Computed values

r2SCAN meta-GGA run on β-molybdenum digermanide finished: net magnetic moment = 0.00 μB per atom
r2SCAN meta-GGA run on TaGe2Sb (space group R3m), biaxial ε_∥ = +1%, (0001) plane finished: density of states within about 0.2 eV of the Fermi level = 0.529 states/eV per atom, mean Fermi velocity = 3.590 10⁵ m/s, energy relative to the unstrained cell = 1.614 meV/atom, mean in-plane stress, positive in tension = 1.362 GPa
r2SCAN meta-GGA run on β-brass (CuZn) (space group Pm-3m) finished: density of states within about 0.2 eV of the Fermi level = 0.235 states/eV per atom, mean Fermi velocity = 13.40 10⁵ m/s, Drude plasma energy (mean over directions) = 9.890 eV, resistivity times mean free path, ρλ (mean over directions) = 7.107 10⁻¹⁶ Ω m²
GGA-PBE run on InPtU (space group P63/mmc) finished: largest atomic moment = 2.20 μB, magnetisation = 0.50 T, size of the spin polarisation at Fermi level = 65 %, lead of parallel spins over the best other order = 8 meV per magnetic atom [observed: InPtU (Fe2P type, P-62m): saturation moment per atom 0.0833 μB (polycrystal, 4.2 K, spontaneous moment)]
SevenNet-l3i5 (machine-learned potential) run on GaYN2 (space group P3m1) finished: lowest optical phonon at the zone centre (negative if imaginary) = 113.1 cm⁻¹
r2SCAN+rVV10 run on Rb2TlBiS3 (space group P-1) finished: shear modulus = 9.7 GPa, Young's modulus = 24.7 GPa
r2SCAN meta-GGA run on PtBa (space group Pnma) finished: volume = 29.5 Å³ per atom [observed: PtBa (P63/mmc): volume 30.01 Å³/atom (293 K, diffraction)]
HSE06 hybrid DFT run on La2SeS2 (space group Pnma) finished: energy above competing phases = 28 meV/atom
PET-OMAD-S (machine-learned potential) run on GaSrGeH (space group P3m1) finished: shear modulus (Hill average) = 32.96 GPa, Young's modulus (Hill average) = 80.75 GPa, elastic constant C11 = 120.4 GPa, elastic constant C12 = 35.61 GPa, elastic constant C13 = 25.28 GPa, elastic constant C33 = 58.18 GPa
r2SCAN meta-GGA run on PtPdSi2 (space group Pmn21) finished: density = 9.95 g/cm³, energy above competing phases = -11 meV/atom, states at Fermi level = 0.24 per eV per atom
r2SCAN meta-GGA run on NiMgAs (space group Pnma) finished: share of sunlight that a flat surface absorbs = 52 %, plasmonic quality −ε1/ε2 at 633 nm = 0.00, reflectance at 633 nm = 37 %, transmittance of daylight through a film 10 nm thick = 49 %, contrast of the reflectance between polarisations at 633 nm = 16 points, redness a* less yellowness b* = 14
r2SCAN meta-GGA run on NiCoP (space group F-43m) finished: volume = 11.5 Å³ per atom
r2SCAN meta-GGA run on AuNa2P (space group Cmcm) finished: static dielectric constant = 23.9
HSE06 hybrid DFT run on thallium(III) chloride (space group Cmcm) finished: calculated band gap = 2.72 eV
GGA-PBEsol run on Pb2SSe (space group P3m1) finished: lowest optical phonon at the zone centre (negative if imaginary) = 36.17 cm⁻¹
r2SCAN meta-GGA run on ReAuPb2O6 (space group P-1) finished: density = 7.91 g/cm³, energy above competing phases = 23 meV/atom, cohesive energy = 4.71 eV/atom
r2SCAN+rVV10 run on MoSn2S2 (space group P-6m2) finished: net magnetic moment = 0.00 μB per atom
r2SCAN meta-GGA run on AlInNSb (space group P3m1) finished: density of states within about 0.4 eV of the Fermi level = 0.186 states/eV per atom
HSE06 hybrid DFT run on Pd4K3F13 (space group I4/mmm) finished: calculated band gap = 1.76 eV
GGA-PBEsol run on InAuSb (space group P4/nmm) finished: volume = 24.5 Å³ per atom
r2SCANh run on Lu2ZnHfO6 (space group Pna21) finished: formation energy = -3.41 eV per atom
PBE+D3(BJ) run on In2SSe2 (space group Cm), two-dimensional crystal, 1 ML finished: cleavage energy = 0.32 J/m²
r2SCAN, averaged at 300 K run on alpha-PbO2-type SnO2 (space group Pbcn) finished: mean hole mass = 4.25 mₑ
r2SCAN meta-GGA run on Cd2PdNa (space group Fm-3m) finished: share of sunlight that a flat surface absorbs = 20 %, plasmonic quality −ε1/ε2 at 633 nm = 1.52, reflectance at 633 nm = 76 %, transmittance of daylight through a film 10 nm thick = 40 %, contrast of the reflectance between polarisations at 633 nm = 0 points, ratio of the second-greatest to the greatest of the three principal plasma energies = 1